First-principles data

ErPa4O10 in I4/m by r2SCAN → site moments without 4f moments (Pa) 0.57 μB
MnCr2O6 in P4_2/mnm by r2SCAN → net magnetic moment 0.78 μB per atom
AgCu8 in I4/mmm by BEEF-vdW → volume 13.0 Å³ per atom
film of Co (0001) (P6_3/mmc) on CdCl2 (0001) (R-3m) by r²SCAN+rVV10 → shortest distance across 2.67 Å, interface dipole 0.820 eV
Cr4OF11 in P1 by r²SCAN+U → net magnetic moment 0.00 μB per atom
SrIr2B2 in Fddd, +3% biaxial strain in the (001) plane by PET-OMAD-S (machine-learned potential) → volume 15.5 Å³ per atom [lab value: unstrained SrIr2B2 (Fddd): volume 15.19 Å³/atom (diffraction)]
TlInSnCl6 in P312 by r²SCAN+rVV10 → energy above hull 53 meV/atom, cohesive energy 3.11 eV/atom, density 3.85 g/cm³, formation energy with spin-orbit coupling -1.265 eV/atom
RbCdBr3 in Pnma, electrons by r²SCAN with spin–orbit coupling → Seebeck coefficient at 300 K (doping 1e+18 per cm³) -361 μV/K, Seebeck coefficient at 300 K (doping 1e+19 per cm³) -175 μV/K, Seebeck coefficient at 300 K (doping 1e+20 per cm³) -52 μV/K
RbTl2GeS3 in C2/m by r²SCAN+rVV10 → energy above hull 16 meV/atom, cohesive energy 3.40 eV/atom, density 5.48 g/cm³, formation energy with spin-orbit coupling -0.673 eV/atom
LaPdIn in P-62m, (11-21) surface, ending in half a plane of PdIn over La by r2SCAN → work function 3.43 eV
SrLaFeSnO6 in Pc by r²SCAN+U shifted to the HSE06 gap → refractive index at long wavelengths 2.07, electronic permittivity 4.27, refractive index at 589 nm 2.12, birefringence at long wavelengths 0.018, birefringence at 589 nm 0.019, Abbe number 25
SrRhIn2Al2 in Pmma by r2SCAN → field gradient Vzz (Sr) -3.27 ×10²¹ V/m², field gradient's asymmetry (Sr) 0.99, quadrupole coupling size (Sr) 24.1 MHz, highest NQR line (Sr) 3.68 MHz, field gradient Vzz (Rh) -1.22 ×10²¹ V/m², field gradient's asymmetry (Rh) 0.23